CMgNiRh2 (P4/mmm) by HSE06 → volume per atom 12.2 A^3/atom
1T-SnSe2 (P-3m1), temperature: 300, bands: hse06, carriers: electrons, doping: 19 by r2SCAN's bands fitted to HSE06's (with spin-orbit coupling) → input bandgap (HSE06+SOC) 1.07 eV
Be2Mg3N2O2 (R-3m) by HSE06, of the electrons alone, at long wavelengths → optical birefringence 0.010, index of refraction 1.900
BaAg2SiSeS3 (P1) by r2SCAN with spin–orbit coupling → relaxation-time-normalized electrical conductivity of the undoped crystal at 600 K 1.7e-05 ×10¹⁸ per Ω m s, relaxation-time-normalized electrical conductivity of the undoped crystal at 900 K 0.0016 ×10¹⁸ per Ω m s
UCoAl (P-62m) by rMS-RPBEl → N(E) within ~0.2 eV of E_F 1.339 states/eV per atom, spin polarization near E_F 48.86 %, largest local magnetic moment (spin contribution) 1.262 μ_B
Ir6ZnAl5 (Cmmm) by r2SCAN → elastic constant C44 143 GPa, elastic constant C55 144 GPa, elastic constant C66 131 GPa
Y3AgIn3Ge2 (P-62m) by r2SCAN → ⟨ε_2^inter⟩ (800–2500 nm) 37
Ag2CaSSiTe3 (Cm) by r2SCAN+D3(BJ)-ATM (remark: without LO-TO splitting) → highest optical phonon frequency at Γ 487 cm^-1
BiSbSnZn (R3m) by r2SCAN+rVV10 → ρ × λ (worst axis) 86.8 ×10⁻¹⁶ Ω m²
Mg12ZnGa3 (P4/mmm) by r2SCAN → elastic constant C11 73.5 GPa, elastic constant C12 34.6 GPa, elastic constant C13 33.3 GPa, elastic constant C33 74.1 GPa, elastic constant C44 31.0 GPa, elastic constant C66 30.6 GPa
CsF6Pb2Rb (Pm) by r2SCAN → computed band-gap energy 4.54 eV
AlAs3Ga7N5 (P3m1), -1.5% biaxial strain parallel to (0001) by SevenNet-0 (machine-learned potential) → total energy per atom referenced to zero strain 2.171 meV per atom, avg. in-plane stress (+ = tension) -1.473 GPa
NdO9P3(110) surface (C222_1), NdO termination above 2 O by r2SCAN (remark: 4f levels left out) → occupied surface-state energy relative to the VBM 0.58 eV, surface LUMO depth below the bulk conduction band minimum 0.42 eV, scalar surface stress ½ Tr f (positive if tensile) 0.4 N/m
Fe4MgMo (F-43m) by r2SCAN → electron occupation of the 4d subshell per molybdenum atom 5.5, Mo 4d-band center vs. E_F (occupied states) -2.70 eV, electron occupation of the 3d subshell per iron atom 6.8, Fe 3d-band center vs. E_F (occupied states) -2.61 eV
AgAuSe (Cmcm) by r2SCAN → average volume of silver atoms by Bader partitioning 20.4 Å³, average volume of gold atoms by Bader partitioning 25.8 Å³, average volume of selenium atoms by Bader partitioning 25.2 Å³
Co5MnSb (P4/mmm) by PBEsol+DMFT → maximum PM-phase persistent d-shell moment 1.001 μ_B, largest unscreened (instantaneous) d-shell local moment 2.276 μ_B, quasiparticle mass enhancement 1.763
Hf2NiPt5 (Pbam) by r2SCAN → nearest-neighbour Hf–Pt distance 2.73 Å, nearest-neighbour Ni–Pt distance 2.76 Å
C10H10O2S2 (C2/c), +1.5% biaxial strain parallel to (010) by HSE06+D3 → volume per atom 10.7 A^3/atom [measured: unstrained C10H10O2S2 (C2/c): volume = 10.54 Å³/atom (153 K, diffraction)]
zirconium digermanide/zinc sulfide (110) contact by r2SCAN → areal energy density of the interface 0.08 J m-2
AlGa2Pt2 (P-3m1) by r2SCAN → ρ × λ (worst axis) 23.4 ×10⁻¹⁶ Ω m²
PtTa6W (I4/mmm) by MACE-MPA-0 (machine-learned potential) → lowest zone-center optical phonon frequency (negative if imaginary) 87.38 cm^-1
C2Ge3La4SnY4 (Amm2) by r2SCAN → mass density 5.669 g cm⁻³, average nearest-neighbor distance 2.714 Å, unit-cell parameter a 6.770 Å, lattice constant b 6.769 Å, c 16.26 Å, mean bond length between the C site and its 4 nearest neighbours 2.393 Å
AlBiHf2Ni2 (I-42d) by r2SCAN → hull distance 4 meV per atom, atomization energy per atom 5.18 eV atom⁻¹, mass density 10.64 g cm⁻³, E_form (SOC) -0.508 eV atom⁻¹
BiDyPd (F-43m), vacant Bi site, growth conditions giving the lowest defect formation energy by r2SCAN with HSE06 band edges → formation energy with the Fermi level at midgap 3.11 eV